First-principles data

PET-OMAD-S (machine-learned potential) gives Ga4Al2BSb7 (#160) a lowest q = 0 optical phonon frequency ν_opt (minus sign if imaginary) of 25.87 cm^-1. r²SCAN predicts that Ba2Nb5O9 (#123) has a hyperbolic window width of 0.45 eV and an average imaginary part of the interband relative permittivity (800–2500 nm) of 10. r²SCAN predicts that Cs2CaMgP2 (#115) has a lowest q = 0 optical phonon frequency ν_opt (minus sign if imaginary) of 54.91 cm^-1, a κl,avg (300 K) of 1.473 W/m·K, a basal-plane (⊥ c) lattice thermal conductivity at room temperature of 1.802 W/m·K, a lattice thermal conductivity κL along c at room temperature of 0.813 W/m·K and a mean κ_lat of the monoisotopic crystal at room temperature of 1.481 W/m·K. PBEsol+SOC predicts that Co3PdN (#221) has a magnetic moment per atom of 1.0 μB per atom. r²SCAN predicts that YPt5Sn2 (#71) (remark: metallic, and in good metals electrons carry most of the heat) has a B/G ratio of 3.02, a longitudinal elastic wave velocity (vl) of 4.04 km s⁻¹, a S-wave velocity VS of 1.94 km s⁻¹, an average sound speed v_avg of 2.18 km s⁻¹, a Debye temp. of 242 K and an amorphous limit of the lattice thermal conductivity of 0.62 W/m·K. r²SCAN gives NaGdRe4O16·4H2O (P-4n2) an average volume per atom of 13 A^3/atom. In the lab, it shows a volume of 13.13 Å³/atom (diffraction). PBEsol predicts that HfThCl8 (#119) (+1.5% biaxial strain in the (110) plane) has an average volume per atom of 25 A^3/atom. HSE06 gives CaCdZn5Se7 (R3m) a calculated lowest direct bandgap of 2.141 eV and a directional harmonic mean hole mass ⟨1/mh*⟩⁻¹ of 0.492 m_0. r²SCAN gives In3Ga12Sn (P4/mmm) a hyperbolic window width of 0.00 eV and an average imaginary part of the interband relative permittivity (800–2500 nm) of 84. LAK gives Re3Sn (#223) an average volume per atom of 16 A^3/atom. r2SCAN+rVV10 gives RbK2Ag3P2 (#166) a me* (∥ ab) of 0.23 m_0 and an electron effective mass along [001] of 0.95 m_0. RPBE predicts that the (100) surface plane of rock-salt zirconium nitride (#225) (remark: on (100), C next to Zr, H to N) has a final-state energy EFS for CH4 dissociation (adjacent fragments, RPBE) of 1.36 eV. r2SCAN+rVV10 predicts that Mg(0001) in contact with La2SiO5(−101) (remark: this method failed its lab check) has a W_sep of 0.77 J/m^2, a work of adhesion Wad (at most 2γ_metal) of 0.77 J/m^2 and a contact angle of 80 deg. r²SCAN gives CaYGaSi (#38) a ρ_calc of 3.978 g/cm^3, a mean nearest-neighbour (NN) spacing of 2.795 Å, a unit cell dimension a of 3.995 Å, a cell parameter along the b axis of 4.397 Å, a lattice constant c of 10.78 Å and an Y-site bond length averaged over the 7 nearest neighbours of 3.086 Å. r²SCAN predicts that TiMo2 (#139) has a distance between nearest molybdenum atoms of 2.66 Å and a Ti–Mo nearest-neighbor distance of 2.77 Å. PBEsol+DMFT at 600 K with a fixed double counting, paramagnetic gives CdTi2Se4 (#227) (double counting: fixed, bands: pbesol, kelvin: 600) a charge gap of the paramagnetic DMFT solution of 0.0 eV, a DMFT mass renormalization of 2.13, a DMFT Sommerfeld coefficient Cel/T per formula unit of 52.3 mJ/(mol K²), a largest long-lived local moment of the paramagnet along a single axis from dynamical mean-field theory of 0.78 μ_B and a largest instantaneous local magnetic moment along one axis from DMFT of 1.57 μ_B. PBEsol+DMFT predicts that Ba2RuAlO6 (#166) (remark: not the ground state) has a largest screened d-shell local moment in the paramagnetic phase of 2.315 μ_B and a highest instantaneous on-site magnetic moment of the d electrons of 2.643 μ_B. HSE06 with spin–orbit coupling predicts that hole carriers in K2Ag4S3 (#12) has a Seebeck coefficient S at T = 600 K and doping concentration 1e+18 cm⁻³ of 569 uV/K, a Seebeck coefficient S at T = 600 K and doping concentration 1e+19 cm⁻³ of 372 uV/K, a Seebeck coefficient S at T = 600 K and doping concentration 1e+20 cm⁻³ of 181 uV/K and a Seebeck coefficient S at T = 600 K and doping concentration 1e+21 cm⁻³ of 42 uV/K. r2SCAN with spin–orbit coupling predicts that n-type conduction in rock-salt dysprosium antimonide (remark: The undoped crystal's own electrons and holes change the coefficient by 10 μV/K or more up to 10²⁰ per cm³ at 300 K, up to 10²¹ at 600 K and up to 10²¹ at 900 K, and the second set's often at heavier doping and lower temperature too. Those values hang on the overlap, and on giving electrons and holes the same relaxation time. r2SCAN can close a real gap. In the DFT code and without spin-orbit coupling, HSE06 gives these bands no gap) has a Seebeck coefficient S at room temperature and doping concentration 1e+18 cm⁻³ of -7 uV/K, a Seebeck coefficient S at room temperature and doping concentration 1e+19 cm⁻³ of -7 uV/K, a Seebeck coefficient S at room temperature and doping concentration 1e+20 cm⁻³ of -7 uV/K and a Seebeck coefficient S at room temperature and doping concentration 1e+21 cm⁻³ of -10 uV/K. r²SCAN gives CaAg3Au2 (#44) a formation energy per atom of -0.3 eV per atom. r²SCAN predicts that Li6S2Se (I4/mmm) has a unit cell dimension a of 4.091 Å, a lattice constant c of 17.39 Å, a ρ_calc of 2.108 g/cm^3 and a mean nearest-neighbour (NN) spacing of 2.494 Å. PBEsol predicts that Cr7Ga (#139) (remark: doubtful) has a unit cell dimension a of 4.036 Å, a lattice constant c of 11.45 Å, a ρ_calc of 7.727 g/cm^3 and a mean nearest-neighbour (NN) spacing of 2.438 Å. r²SCAN predicts that ScMg3 (#123) has a volume-normalized absorption cross section of a small nanosphere in water (400–700 nm) of 19 μm²/μm³ and a volume-normalized absorption cross section of a small nanosphere in water (700–1350 nm) of 5.5 μm²/μm³. r²SCAN gives Ca5Mg2In (#55) an average net Bader charge per Ca atom of 1.17 e, an average net Bader charge per Mg atom of -1.67 e and an average net Bader charge per In atom of -2.52 e. r²SCAN gives Zr6Zn6N (#227) a C11 of 202 GPa, a C12 of 81.9 GPa and a C44 of 68.7 GPa. r²SCAN predicts that Lu4AuCu2Ga (#166) has a density of states within about 0.2 eV of the Fermi energy of 0.551 states/eV per atom, an isotropic shear modulus μ (Hill approximation) of 40.53 GPa, a Hill-averaged Young's modulus of 105.6 GPa, a stiffness matrix element C11 of 148.5 GPa, a stiffness matrix element C12 of 62.86 GPa and a stiffness matrix element C13 of 56.55 GPa. r2SCAN+rVV10 predicts that tetragonal WB(001) on a cubic SiC2N4(100) substrate, coincidence cell 2 has a minimum interfacial distance of 1.49 Å. r2SCAN+rVV10 gives CaLa4S5 (#87) a visible light transmittance of a 10 nm film of 80 %, a hyperbolic window width of 0.00 eV and an average imaginary part of the interband relative permittivity (800–2500 nm) of 7.4. r²SCAN gives La8AuGa2 (#12) an electric field gradient (EFG) Vzz at gallium nuclei of -2.31 ×10²¹ V/m², an EFG asymmetry parameter η at the Ga site of 0.70, a Ga NQCC (absolute value) of 9.56 MHz and a highest-frequency Ga NQR line of 5.15 MHz. optPBE-vdW gives CdNi5 (Cmmm) a density of states within about 0.2 eV of the Fermi energy of 1.407 states/eV per atom, a spin polarization near the Fermi level of -66.00 % and a maximum atom-resolved spin moment of 0.439 μ_B. r2SCAN+rVV10 predicts that K3NaU2Se6 (C2/m) has a normalized first moment of the occupied Se 4p projected density of states about EF of -2.63 eV. r²SCAN gives Y2Ni4IrAs3 (#115) a 4d orbital population per Y atom (occupied states) of 2.2, a normalized first moment of the occupied Y 4d projected density of states about EF of -3.05 eV, a 3d orbital population per Ni atom (occupied states) of 8.8, a normalized first moment of the occupied Ni 3d projected density of states about EF of -2.17 eV, a 5d orbital population per Ir atom (occupied states) of 8.1 and a normalized first moment of the occupied Ir 5d projected density of states about EF of -2.86 eV.